DFT results

| formula | space group | system | measured | functional | remark | result |
|---|---|---|---|---|---|---|
| potassium chromium sulfide KCrS₂ | No. 166 | calculated at 300 K | - | DFT-r2SCAN | - | cubic forces at classical thermal displacements percent of harmonic 17; four phonon percent of heat carrying phonons scattering 9; tunnelling percent of conductivity 1 |
| Ti₂CAs | No. 194 | - | - | DFT-r2SCAN | - | elastic constant (C11) 236 GPa; elastic constant (C12) 156 GPa; elastic constant (C13) 137 GPa; elastic constant (C33) 309 GPa; elastic constant (C44) 155 GPa |
| RbPaS3 | Pm-3m | P on S's site | - | DFT-HSE06 | further charges may be stable | transition level above valence band (+3/+2) 0.01 eV; transition level below conduction band (+3/+2) 2.11 eV; transition level above valence band (+2/+1) 0.68 eV; transition level below conduction band (+2/+1) 1.45 eV; transition level above valence band (+1/-1) 0.88 eV; transition level below conduction band (+1/-1) 1.25 eV |
| InYSeS | No. 187 | - | - | r2SCAN+rVV10 and r2SCAN | - | largest longitudinal e 0.15 C/m²; largest longitudinal d 2.9 pC/N; largest shear d 5.9 pC/N; size of hydrostatic d 0.0 pC/N; largest longitudinal g 13.3 mV m/N; largest thickness coupling k2 0.1 % |
| thulium platinum silicide TmPt₂Si | No. 62 | - | - | DFT-r2SCAN | - | interband ε2 (0.5 eV) 30; interband ε2 (0.75 eV) 27; interband ε2 (1 eV) 19; interband ε2 (1.25 eV) 22; interband ε2 (1.5 eV) 20; interband ε2 (2 eV) 21 |
| HgC₄N₂H₄Br₂ | No. 12 | (100) face, 17.9 Å thick film | - | HSE12s | - | surface ionization energy 6.58 eV |
| cubic Y₂O₃ | - | pair made of a F atom occupying an O lattice site and a Ca atom occupying an Y lattice site | - | DFT-HSE06 | - | binding energy (positive if they attract) (Fermi level at mid-gap) 0.54 eV; binding energy (positive if they attract) (between neutral defects) 5.02 eV |
| strontium titanium fluoride SrTiF₆ | No. 132 | - | - | DFT-HSE06 | - | theoretical least direct gap 6.91 eV |
| intermetallic Ru₃Ir₅ | No. 65 | 99Ru Mössbauer spectrum | - | DFT-r2SCAN | - | mean isomer shift against Ru metal -0.15 mm/s |
| vanadium chromium boride V₃Cr₃B₈ | No. 25 | - | - | DFT-r2SCAN | - | states at the Fermi level per eV per atom of its element (V 3d) 0.66; states at the Fermi level per eV per atom of its element (Cr 3d) 0.90; states at the Fermi level per eV per atom of its element (B 2p) 0.061 |
| lanthanum rhodium germanide LaRhGe | No. 109 | - | - | DFT-PBEsol | - | lowest optical phonon at the zone centre (negative if imaginary) 26.24 cm⁻¹ |
| Ba2CaIn2P4 | C2/m | - | - | r2SCAN+rVV10 | - | quadrupole coupling size (Ca) 4.54 MHz; highest NQR line (Ca) 0.972 MHz; field gradient Vzz (In) -10.3 ×10²¹ V/m²; field gradient's asymmetry (In) 0.96; quadrupole coupling size (In) 193 MHz; highest NQR line (In) 29.6 MHz |
| Ca2PbCl6 | P-31m | P-31m order with 33% unlike pairs | - | r2SCAN+D3(BJ) | - | energy relative to the P-31m order with 67% unlike pairs 3.553 meV/atom |
| K3AgAu2Cl9 | P-3m1 | - | - | r2SCAN+rVV10 | - | wavelength (dip in reflectance) 440 nm; reflectance (dip in reflectance) 2 % |
| barium lead scandium sulfide Ba₂PbSc₂S₆ | No. 15 | - | - | DFT-r2SCAN | - | density 4.59 g/cm³; energy above competing phases 39 meV/atom; cohesive energy 4.98 eV/atom |
| MgSO₄·H₂O | No. 15 | - | density 2.57 g/cm³, bulk modulus 48.1 GPa (high-pressure XRD) | DFT-r2SCAN | - | shear modulus 32.9 GPa; Young's modulus 83.1 GPa; Poisson ratio 0.26; density 2.58 g/cm³; hydrostatic bulk modulus 53.1 GPa; universal anisotropy index 0.89 |